Formula, Space group, System, Method, Result, measured
Co2FeO4, Imma, "(110) surface, ending in half a plane of Co over CoFeO4", r2SCAN+U, change in distance of the outermost Co atoms from the slab midplane on relaxation -0.79 angstrom, -
Ba3Ag3InTe6, Cmc21, -, r2SCAN+rVV10, shear elastic modulus 17.1 GPa; elastic modulus (E) 44.1 GPa; Poisson's ratio ν 0.29; D_calc 6.27 g/cc; inverse volume compressibility 33.6 GPa; universal elastic anisotropy (A_U) 0.39, -
C10F8, "P21/c, monoclinic", -, r2SCAN+D3(BJ), V/N 12.0 Å3/atom, "volume = 11.76 Å³/atom (100 K, diffraction)"
KPbCoBr5, "C2/c, monoclinic", -, HSE06 hybrid DFT, largest magnitude of the magnetisation integrated over one Co-centred atomic sphere 2.62 μB, -
Ti5Ga3, P63/mcm, "(10-11) surface, ending in Ga over Ti and Ti", r2SCAN meta-GGA, WF 4.16 eV, -
TlGeVTe3, "P21/m, monoclinic", -, r2SCAN+rVV10, Fermi-level DOS projected onto Tl 6s orbitals (per eV per Tl atom) 0.003; Fermi-level DOS projected onto Tl 6p orbitals (per eV per Tl atom) 0.037; Fermi-level DOS projected onto Ge 4s orbitals (per eV per Ge atom) 0.008; Fermi-level DOS projected onto Ge 4p orbitals (per eV per Ge atom) 0.013; Fermi-level DOS projected onto V 3d orbitals (per eV per V atom) 0.45; Fermi-level DOS projected onto Te 5s orbitals (per eV per Te atom) 0.002, -
BiGaZrO5, "C2/c, monoclinic", p-type conduction, HSE06 + SOC, maximum power factor divided by relaxation time at 300 K 9.6 ×10¹⁰ W/(m K² s); maximum power factor divided by relaxation time at 600 K 26 ×10¹⁰ W/(m K² s); maximum power factor divided by relaxation time at 900 K 37 ×10¹⁰ W/(m K² s), -
ordered Sn0.25Ge0.25Si0.5, "I-42d, tetragonal", conduction electrons, HSE06 + SOC, maximum power factor divided by relaxation time at 300 K 20 ×10¹⁰ W/(m K² s); maximum power factor divided by relaxation time at 600 K 73 ×10¹⁰ W/(m K² s); maximum power factor divided by relaxation time at 900 K 140 ×10¹⁰ W/(m K² s), -
TiS2, P42/mnm, -, DFT (PBEsol), E_f -1.26 eV/atom, "TiS2 (α, P-3m1): formation enthalpy = -97.3 kcal/mol (298 K)"
Sr4Sn2Bi5, "P2/m, monoclinic", -, r2SCAN meta-GGA, V/N 35.0 Å3/atom, -
HfAlB4, "P6/mmm, hexagonal", superlattice with a 2 + 2 repeat, r2SCAN meta-GGA, basal-plane resistivity due to electron-phonon scattering at 300 K 10.64 μΩ·cm; c-axis electron-phonon resistivity at 300 K 16.53 μΩ·cm; electron-phonon coupling strength λ 0.381; electronic MFP λ_e (T = 300 K) 15.23 nm, -
K2Sc2Bi2S, "I4/mmm, tetragonal", -, r2SCAN+rVV10, reflectivity for light of wavelength 450 nm 41 %; reflectivity for light of wavelength 550 nm 38 %; reflectivity for light of wavelength 633 nm 34 %; reflectivity for light of wavelength 650 nm 34 %, -